Calculated properties

Ni$_3$Ge$_3$V$_2$O$_{12}$ (C2/m) by r2SCAN+U -> shear modulus G 87 GPa, Young's modulus of elasticity 226 GPa
Sc$_5$Te$_4$ (I4/m), no spin by r2SCAN -> shear modulus G 19.9 GPa, Young's modulus of elasticity 52.3 GPa
Ta$_3$Fe$_8$Ga (P3m1) by r2SCAN -> shear modulus G 92 GPa, Young's modulus of elasticity 236 GPa
Cr$_4$GaC$_2$As (P$\bar{6}$m2) by r2SCAN -> shear modulus G 89.5 GPa, Young's modulus of elasticity 223 GPa, Poisson coefficient 0.25, D$_{calc}$ 6.54 g/cm3, bulk modulus of elasticity 148 GPa, universal anisotropy 0.10
La6TeO12 (R-3) by r2SCAN -> shear modulus G 54.4 GPa, Young's modulus of elasticity 143 GPa, Poisson coefficient 0.32, D$_{calc}$ 6.23 g/cm3, bulk modulus of elasticity 129 GPa, universal anisotropy 0.07
dimolybdenum trioxide (Mo$_2$O$_3$) (R$\bar{3}$c) by r2SCAN -> shear modulus G 169.2 GPa, Young's modulus of elasticity 426 GPa
W$_3$B$_2$ (P4/mbm) by r2SCAN -> shear modulus G 196 GPa, Young's modulus of elasticity 495 GPa
γ-Ca2SiO4 (Pnma) by r2SCAN -> shear modulus G 52.9 GPa, Young's modulus of elasticity 135 GPa, Poisson coefficient 0.27, D$_{calc}$ 2.98 g/cm3, bulk modulus of elasticity 97.4 GPa, universal anisotropy 0.26 [measured: density 2.969 g/cm³ (olivine, from X-ray cell); Ca2SiO4 (P21/c): bulk modulus 103 GPa (powder); Ca2SiO4 (phase not stated): Young's modulus 140 GPa]
SrMg$_2$In (Cmcm) by r2SCAN -> shear modulus G 18.3 GPa, Young's modulus of elasticity 46.3 GPa, Poisson coefficient 0.26, D$_{calc}$ 3.51 g/cm3, bulk modulus of elasticity 32.7 GPa, universal anisotropy 1.1
Cd$_4$ZnS$_5$ (I$\bar{4}$) by r2SCAN -> shear modulus G 20 GPa, Young's modulus of elasticity 54 GPa
LaIn$_3$ (Pm$\bar{3}$m) by r2SCAN -> shear modulus G 29.4 GPa, Young's modulus of elasticity 74.9 GPa, Poisson coefficient 0.27, D$_{calc}$ 7.41 g/cm3, bulk modulus of elasticity 55.0 GPa, universal anisotropy 0.03
Y$_4$Ir$_7$Sn$_6$ (Im$\bar{3}$m) by r2SCAN -> shear modulus G 89.3 GPa, Young's modulus of elasticity 224 GPa, Poisson coefficient 0.25, D$_{calc}$ 12 g/cm3, bulk modulus of elasticity 151 GPa, universal anisotropy 0.00
Mg$_6$AgGa$_2$ (C2/m) by r2SCAN -> shear modulus G 13.1 GPa, Young's modulus of elasticity 36.2 GPa, Poisson coefficient 0.38, D$_{calc}$ 3.71 g/cm3, bulk modulus of elasticity 50.5 GPa, universal anisotropy 7.2
La$_2$Rh$_3$Au (R$\bar{3}$m) by r2SCAN -> shear modulus G 40.5 GPa, Young's modulus of elasticity 111 GPa, Poisson coefficient 0.37, D$_{calc}$ 11.2 g/cm3, bulk modulus of elasticity 137 GPa, universal anisotropy 0.54
ZnGaSnSb$_3$ (Imm2) by r2SCAN+rVV10 -> shear modulus G 28.3 GPa, Young's modulus of elasticity 71.6 GPa, Poisson coefficient 0.27, D$_{calc}$ 5.66 g/cm3, bulk modulus of elasticity 51.3 GPa, universal anisotropy 0.50
Sc$_2$AsTe (P6$_3$/mmc) by r2SCAN -> shear modulus G 53.6 GPa, Young's modulus of elasticity 131 GPa, Poisson coefficient 0.23, D$_{calc}$ 5.32 g/cm3, bulk modulus of elasticity 80.3 GPa, universal anisotropy 0.20